We ran PBEsol on ReB2-type osmium diboride and found that its average DOS within approximately ±0.2 eV of the Fermi level is 0.327 states/eV per atom, its polycrystalline shear modulus in the Voigt-Reuss-Hill approximation is 196.2 GPa, its Young's modulus (Voigt–Reuss–Hill average) is 493.7 GPa, its C11 is 487.6 GPa, its C12 is 184.2 GPa and its C13 is 239.0 GPa. In the lab, OsB2 (Pmmn) shows a Young's modulus of 410 GPa (polycrystal, nanoindentation).
We ran r²SCAN+rVV10 on Mg(0001) on Al-ended Ta2AlC(0001) (211 MAX structure) and found that its work of separation is 1.96 J/m^2, its metal–substrate work of adhesion W_a (not exceeding 2σ_metal) is 1.33 J/m^2, its equilibrium wetting angle θ_eq is 0 degrees and its interfacial separation is 2.50 Å.
When a monoclinic La6 P1 S5(1 3 1) slab in C2/m, #12 (top layer La6 P1 S5, then La6 P1 S5) is calculated with r²SCAN+rVV10, the vertical relaxation of surface lanthanum (negative towards the centre of the slab) is -0.14 Å, the vertical relaxation of surface sulfur (negative towards the centre of the slab) is 0.08 Å and the vertical relaxation of surface phosphorus (negative towards the centre of the slab) is 0.07 Å.
We ran r²SCAN on orthorhombic Cu1 Ga2 In1 in Cmcm, #63 and found that its unscreened Drude plasma frequency ħω_p is 8.33 eV, its smallest principal Drude plasma energy ħω_p is 7.62 eV, its lowest plasmon energy ħω_pl is 13.18 eV, its plasmonic quality factor −ε_1/ε_2 at 633 nm is 1.6, its solar-weighted absorptance of an optically thick sample is 15 % and its VLT (10 nm film) is 12 %.
We ran r²SCAN+rVV10 with HSE06 band edges on Mg at the Cu position (Mg_Cu) in monoclinic Cu3 Ga3 Se2 Te4 in C2, #5 (site 4c at 0.04 0 0.29, in the growth that favours it most) and found that its E_form (E_F at midgap) is 0.79 eV.
When rhombohedral Ca1 Fe1 O12 P3 Sn1 in R3c, #161 is calculated with r²SCAN+U, the E_form is -2.50 eV/atom.
When orthorhombic Ba5 In2 Sb6 in Pbam, #55 is calculated with r²SCAN+rVV10, the average Bader volume per Ba atom is 29.6 Å³, the average Bader volume per In atom is 28.0 Å³ and the average Bader volume per Sb atom is 48.3 Å³.
We ran r²SCAN on orthorhombic La3 O7 Rh1 in Cmcm, #63 and found that its modulus of rigidity is 55 GPa and its elastic modulus (E) is 143 GPa.
When monoclinic Ge2 O7 Sr1 Zr1 in C2, #5 is calculated with r²SCAN, the theoretical VBM–CBM gap is 4.67 eV.
When trigonal Na2 O8 P2 Sn1 in P-3, #147 is calculated with r²SCAN shifted to the HSE06 gap, the direct-transition absorption onset at α = 1 × 10⁴ cm⁻¹ is 6.49 eV, the theoretical E_onset − E_g is 0.67 eV, the direct-transition absorption onset at α = 10 × 10⁴ cm⁻¹ is 6.88 eV, the 589 nm absorption coefficient due to k-conserving transitions is 0.00 per μm and the ideal solar cell efficiency η (thickness L = 0.5 μm, direct absorption) is 0.0 %.
When cubic Co6 Sb1 Sc12 in Im-3, #204 is calculated with r²SCAN, the volume dependence of the magnetic moment, ∂ln m/∂ln V is 6.20 and the B is 78.8 GPa.
We ran r²SCAN on SrAuZn2Sn in I4mm and found that its 11 component of the elastic stiffness tensor in Voigt notation is 115 GPa, its 12 component of the elastic stiffness tensor in Voigt notation is 21.0 GPa, its 13 component of the elastic stiffness tensor in Voigt notation is 52.3 GPa, its 33 component of the elastic stiffness tensor in Voigt notation is 101 GPa, its 44 component of the elastic stiffness tensor in Voigt notation is 21.0 GPa and its 66 component of the elastic stiffness tensor in Voigt notation is 17.3 GPa.
When orthorhombic C2 Na1 Nd1 O6 in Pmc21, #26 is calculated with r²SCAN, the bulk modulus B_0 is 46 GPa.
We ran r²SCAN on tetragonal Hf1 La3 in I4/mmm, #139 and found that its perceptual lightness L* is 88, its a* is -1, its b* is 2 and its C*_ab is 2.
We ran HSE06 on tetragonal Co5 Ni1 in P4/mmm, #123 and found that its E_form is -0.15 eV/atom.
When monoclinic K1 Se3 in C2, #5 is calculated with r²SCAN+rVV10, the 11 component of the elastic stiffness tensor in Voigt notation is 26.8 GPa, the 12 component of the elastic stiffness tensor in Voigt notation is 3.3 GPa, the 13 component of the elastic stiffness tensor in Voigt notation is 12.5 GPa, the 22 component of the elastic stiffness tensor in Voigt notation is 34.0 GPa, the 23 component of the elastic stiffness tensor in Voigt notation is 10.2 GPa and the 33 component of the elastic stiffness tensor in Voigt notation is 28.1 GPa.
We ran r²SCAN on La2CuAl in P21/m and found that its perceptual lightness L* is 82, its a* is -1, its b* is 4 and its C*_ab is 4.
When BaNiAl in P213 is calculated with r²SCAN, the 11 component of the elastic stiffness tensor in Voigt notation is 60.9 GPa, the 12 component of the elastic stiffness tensor in Voigt notation is 38.6 GPa and the 44 component of the elastic stiffness tensor in Voigt notation is 11.0 GPa.
When monoclinic Ca1 O12 P4 Sn1 in C2/c, #15 is calculated with r²SCAN (remark: has imaginary modes), the minimum phonon frequency (negative if imaginary) is -92 cm⁻¹, the maximum phonon frequency is 1341 cm⁻¹ and the highest LO phonon frequency at Γ is 1336 cm⁻¹.
We ran PBEsol+DMFT on AlFeB2O6 in R-3 (remark: not the ground state) and found that its largest lasting magnetic moment of any d shell in the paramagnetic regime is 4.746 μB and its highest instantaneous on-site magnetic moment of the d electrons is 4.769 μB.
We ran r²SCAN on orthorhombic Ca4 N4 Se1 in Pnma, #62 and found that its principal EFG component V_zz at the Se site is -7.93 ×10²¹ V/m² and its η_Q(Se) is 0.67.
When tetragonal Al1 Ga1 S4 Zn1 in I-4, #82 is calculated with r²SCAN, the average Bader charge of Zn is 0.97 e, the average Bader charge of Ga is 1.33 e, the average Bader charge of Al is 2.34 e and the average Bader charge of S is -1.16 e.
We ran r²SCAN on tetragonal La1 Ni2 Zr1 in P4/mmm, #123 and found that its reflectance trough wavelength is 400 nm and its reflectance at the dip is 45 %.
We ran r²SCAN+U on tetragonal Ba2 Cu3 F2 O4 in I4/mmm, #139 and found that its magnitude of the O quadrupole coupling constant is 4.15 MHz, its highest O NQR frequency is 1.12 MHz, its principal EFG component V_zz at the F site is -0.80 ×10²¹ V/m² and its η_Q(F) is 0.00.